DFT results

* Y2PbSnO6 [R-3], on the lattice of La2PbSnO6: M06-SX computed band gap 4.27 eV
* AgIn5S8 [F-43m]: hybrid DFT (HSE06) computed band gap 0.95 eV [observed: AgIn5S8 (cubic spinel, Fd-3m): band gap = 1.8 eV (300 K, direct)]
* Mg4TeSe2S [P-4m2]: hybrid DFT (HSE06) computed band gap 2.86 eV
* GaAl2Sc2N5 [R-3m]: evGW0@r2SCAN computed band gap 2.69 eV
* MnRb2GeTe4 [I-42m]: hybrid DFT (HSE06) computed band gap 1.35 eV
* WMgO4 [Cmcm]: hybrid DFT (HSE06) computed band gap 6.19 eV [observed: WMgO4 (P2/c): band gap = 4.95 eV (77 K, excitation threshold of thermally stimulated luminescence)]
* LuCsP2Se7 [C2]: hybrid DFT (HSE06) computed band gap 2.20 eV
* GaInS3 [P61], +2% biaxial strain parallel to (0001), zero out-of-plane strain: WC computed band gap 1.98 eV [observed: unstrained GaInS3 (P61): band gap = 2.73 eV (imaging spectroscopic ellipsometry)]
* B6TeO12 [R-3]: hybrid DFT (HSE06) computed band gap 5.51 eV
* Sn2Ca6Sr3GeS12 [Pmm2]: hybrid DFT (HSE06) computed band gap 1.10 eV
* RuMn2Nb3 [P4/mmm]: DFT (r2SCAN) computed band gap 0.00 eV
* Zn3Rh4As [I4/mmm]: r2SCAN+SOC computed band gap 0.00 eV